Calculations on GaVO4 (space group Cmcm) with r²SCAN+D3(BJ) yield a volume of 11.3 Å³/atom.

Calculations on cubic antiperovskite Ca3BiN with r²SCAN yield a volume of 23.3 Å³/atom. When Ca3BiN (Pm-3m) is measured, the volume is 23.36 Å³/atom (diffraction).

Calculations on ordered InP0.25As0.5Sb0.25 (space group R3m, No. 160) with DFT-LDA yield a volume of 28.3 Å³/atom.

With vdW-DF2, we obtain for scandium dioxide (space group P4_2/mnm, No. 136) a volume of 13.4 Å³/atom.

Calculations on Hf2PdCu3 (space group P4mm) with PET-OMAD-S (machine-learned potential) yield a volume of 15.2 Å³/atom.

Calculations on ordered Ge0.4Sn0.6S1.2Se0.8 (space group P3m1, No. 156) with vdW-DF2 yield a volume of 25.9 Å³/atom.

With r²SCAN, we obtain for K6U5V2O23 (potassium uranium vanadium oxide) (space group P2_1/c, No. 14) a volume of 16.9 Å³/atom. Measurements on K6U5V2O23 (P21/c) find a volume of 16.65 Å³/atom (diffraction).

Calculations on Pd3B (palladium boride) (space group P6_322, No. 182) with r²SCAN yield a volume of 13.3 Å³/atom. In experiments on Pd3B (Pnma), the volume is 12.49 Å³/atom (diffraction).

Calculations on AcCoSbO6 (space group C2, No. 5) with r²SCAN+U yield a volume of 13.6 Å³/atom.

With r²SCAN, we obtain for Li13Ti15C135 (lithium titanium carbide) (space group Cmmm, No. 65) a volume of 9.3 Å³/atom.

Calculations on Cu3Ir3S8 (copper iridium sulfide) (space group R-3m, No. 166) with r²SCAN yield a volume of 17.0 Å³/atom.

Calculations on LiLaNp2O8 (lithium lanthanum neptunium oxide) (space group Cmmm, No. 65) with r²SCAN yield a volume of 14.7 Å³/atom.

With GGA-PBEsol, we obtain for TiIr (space group Cmmm) (-0.75% biaxial strain in the (001) plane) a volume of 14.4 Å³/atom. When unstrained TiIr (P4/mmm) is measured, the volume is 14.74 Å³/atom (diffraction).

With HSE, we obtain for intermetallic TaFe4Zn (space group F-43m, No. 216) (remark: doubtful) a volume of 14.0 Å³/atom.

With r²SCAN, we obtain for ordered Zr0.5Ti1.5B (space group P-1, No. 2) a volume of 14.0 Å³/atom.

Calculations on Ca2Pt4Sn3Sb (space group P-4m2) with r²SCAN yield a volume of 22.6 Å³/atom.

With Stillinger-Weber (force field), we obtain for CdZn5S4Te2 (space group P3m1, No. 156) a volume of 23.5 Å³/atom.

With HSE, we obtain for CaPd2P2 (calcium palladium phosphide) (space group P4/mmm, No. 123) a volume of 16.8 Å³/atom.

Calculations on chalcopyrite ZnSnP2 (space group I-42d) with RPBE yield a volume of 23.9 Å³/atom.

Calculations on Rb2AlGaSe3S (space group P1) with WC yield a volume of 30.7 Å³/atom.

Calculations on LiTlZnTe2 (lithium thallium zinc telluride) (space group C2/m, No. 12) with r²SCAN+rVV10 yield a volume of 28.2 Å³/atom.

Calculations on intermetallic Ba2ZnCuAl6 (space group R-3m, No. 166) with r²SCAN+rVV10+SOC yield a volume of 22.9 Å³/atom.

Calculations on Pd3Pt5B4 (space group Cm) with r²SCAN+SOC yield a volume of 12.9 Å³/atom.

With r²SCAN, we obtain for intermetallic TiPd2 (space group I4/mmm, No. 139) a volume of 15.3 Å³/atom.